{"formula": "Ba4PdPt", "sg": "C2/m", "xc": "r2SCAN+rVV10", "bulk modulus [GPa]": 15}
{"formula": "Ag2RuF6", "sg": "C2/m", "xc": "DFT-r2SCAN", "energy above hull [meV/atom]": 0.0, "cohesive energy [eV/atom]": 3.59, "density [g/cm³]": 5.40}
{"formula": "TiNiRuIr", "sg": "Pmmm, orthorhombic", "xc": "DFT-r2SCAN", "states at Fermi level with spin-orbit coupling [per eV per atom]": 0.79, "cohesive energy with spin-orbit coupling [eV/atom]": 5.94}
{"formula": "CuTa2O6", "sg": "P-421m, tetragonal", "xc": "TPSSh", "largest spin moment on one atom [μB]": 0.739}
{"formula": "ordered In0.5Al0.5Se (010) surface", "sg": "P-1, triclinic", "case": "thickness t = 10.1 Å", "xc": "DFT-PBEsol", "theoretical smallest direct gap [eV]": 1.460}
{"formula": "MgO", "sg": "P3m1, trigonal", "case": "nitrogen substitutional on oxygen (site 4 of 6), substitution level 1/24", "xc": "PBEsol+SOC", "net spin moment of the cell [μB]": 1.001, "largest spin moment on one atom [μB]": 0.511, "largest orbital moment on one atom, in size [μB]": 0.000}
{"formula": "LiBaAs", "sg": "P-6m2, hexagonal", "case": "oxygen substitutional on arsenic, at the allowed chemical potentials that minimize its formation energy", "xc": "r2SCAN+rVV10 with HSE06 band edges", "formation energy with Fermi level at valence band top (charge +1) [eV]": 0.84, "formation energy with Fermi level at valence band top (charge 0) [eV]": 2.05, "formation energy with Fermi level at valence band top (charge -1) [eV]": 4.01}
{"formula": "Sn3Ge2Si (100) surface", "sg": "I-4m2, tetragonal", "case": "H-capped slab of thickness 4.3 Å", "xc": "DFT-PBEsol", "surface electron affinity [eV]": 3.37}
{"formula": "α-WP2", "experiment": "WP2 (Cmc21): band gap 0 eV (a metal, no gap)", "xc": "rMS-RPBEl", "theoretical band gap [eV]": 0.00}
{"formula": "Cs2LiVSe4", "sg": "Fddd, orthorhombic", "xc": "r2SCAN+rVV10", "formation energy [eV per atom]": -1.26}
{"formula": "KCdMnCl6", "sg": "C2/c, monoclinic", "xc": "r2SCAN+U+rVV10", "mean electron effective mass [electron masses]": 13.00}
{"formula": "Pb3AsF3", "sg": "P3m1, trigonal", "xc": "DFT-HSE06", "theoretical band gap [eV]": 0.86}
{"formula": "fergusonite LaNbO4", "case": "tungsten substitutional on niobium", "xc": "r2SCAN with HSE06 band edges", "unpaired electrons (charge +1)": 0.00, "unpaired electrons (charge 0)": 1}
{"formula": "CaAuAs", "sg": "P-6m2, hexagonal", "case": "uniaxial [1-100] strain of -2.4%", "xc": "DFT-r2SCAN", "mean transverse strain [%]": 0.866}
{"formula": "SbS", "sg": "P-3m1, trigonal", "case": "sheared by +1.5% between the [11-20] and [0001] axes", "xc": "r2SCAN+D3(BJ)", "remark": "without LO-TO splitting", "highest zone-center phonon frequency [cm⁻¹]": 279}
{"formula": "lead selenide (111) grown on CaAgAs(10-10)", "xc": "r2SCAN+rVV10", "work of separation [J/m²]": 1.35, "shortest distance across [Å]": 3.00, "interface dipole [eV]": 0.507}
{"formula": "InSe on CdPSe3", "xc": "r2SCAN+rVV10 with HSE06 band edges", "electron barrier from the lower sheet into the upper [eV]": -0.203}
{"formula": "V2MoFe", "sg": "Fm-3m, cubic", "xc": "HISS", "volume [Å³ per atom]": 12.7}
{"formula": "Ba2Ag3BiSb4", "sg": "P-4m2", "xc": "DFT-HSE06", "theoretical band gap with spin-orbit coupling [eV]": 0.00}
{"formula": "CuScSe2", "sg": "C2/m, monoclinic", "xc": "DFT-r2SCAN", "field gradient Vzz (Cu) [×10²¹ V/m²]": 0.76, "field gradient's asymmetry (Cu)": 0.32, "quadrupole coupling size (Cu) [MHz]": 4.06, "highest NQR line (Cu) [MHz]": 2.06, "field gradient Vzz (Sc) [×10²¹ V/m²]": 0.32, "field gradient's asymmetry (Sc)": 0.27}
{"formula": "C12H7NO3", "sg": "P-1", "xc": "HSE06+D3", "theoretical smallest direct gap [eV]": 3.064}
{"formula": "Cs2RbSb2Cl9", "sg": "P-3m1", "xc": "r2SCAN + SOC", "r2SCAN gap with the coupling [eV]": 2.21}
{"formula": "Ga2Se5 (100) surface", "sg": "Pnnm, orthorhombic", "xc": "DFT-r2SCAN", "remark": "perhaps lowered by a distortion", "surface energy [J/m²]": 0.20}
{"formula": "vacancy-ordered double perovskite Rb2PtCl6", "case": "under biaxial strain of +1% in the (001) plane", "xc": "DFT-PBEsol", "theoretical smallest direct gap [eV]": 1.797}
{"formula": "AlTa3(PO4)6", "sg": "R3, rhombohedral", "xc": "DFT-r2SCAN", "rms displacement along one axis at 298 K (Al) [Å]": 0.070, "rms displacement along one axis at 298 K (Ta) [Å]": 0.061, "rms displacement along one axis at 298 K (P) [Å]": 0.071, "rms displacement along one axis at 298 K (O) [Å]": 0.113}
{"formula": "BaPd3Al2", "sg": "P6/mmm, hexagonal", "xc": "DFT-r2SCAN", "remark": "metallic, and in good metals electrons carry most of the heat", "bulk over shear modulus": 2.32, "longitudinal sound speed [km/s]": 4.59, "transverse sound speed [km/s]": 2.40, "mean sound speed [km/s]": 2.68, "Debye temperature [K]": 298, "minimum lattice thermal conductivity [W/(m K)]": 0.73}
{"formula": "LiCdZn2F8", "sg": "C2/m, monoclinic", "xc": "DFT-r2SCAN", "net magnetic moment [μB per atom]": 0.08}
{"formula": "Pt2Au", "sg": "I4/mmm, tetragonal", "xc": "optB88-vdW", "volume [Å³ per atom]": 16.5}
{"formula": "Ir3Cu3Ga8 (211) surface", "sg": "Pm-3m, cubic", "xc": "DFT-r2SCAN", "surface energy [J/m²]": 0.74}
{"formula": "AgInSnS4", "sg": "Imma, orthorhombic", "case": "at a temperature of 600 K", "xc": "DFT-r2SCAN", "lattice thermal conductivity within one 100 nm grain (a) [W/(m K)]": 0.97, "lattice thermal conductivity within one 100 nm grain (b) [W/(m K)]": 0.83, "lattice thermal conductivity within one 100 nm grain (c) [W/(m K)]": 0.92}
{"formula": "half-Heusler MnNiSb", "sg": "F-43m, cubic", "experiment": "ordered moment 3.85 μB (half-Heusler, for Mn, spin moment only, XMCD sum rules), saturation magnetisation 0.842 T (C1_b half-Heusler)", "xc": "DFT-r2SCAN", "largest atomic moment [μB]": 3.88, "magnetisation [T]": 0.93, "size of the spin polarisation at Fermi level [%]": 56, "lead of parallel spins over the best other order [meV per magnetic atom]": 162}
{"formula": "BaCaCdAs2", "sg": "Cmc21, orthorhombic", "xc": "r2SCAN+rVV10", "bulk over shear modulus": 1.54, "longitudinal sound speed [km/s]": 4.11, "transverse sound speed [km/s]": 2.43, "mean sound speed [km/s]": 2.69, "Debye temperature [K]": 264, "minimum lattice thermal conductivity [W/(m K)]": 0.54}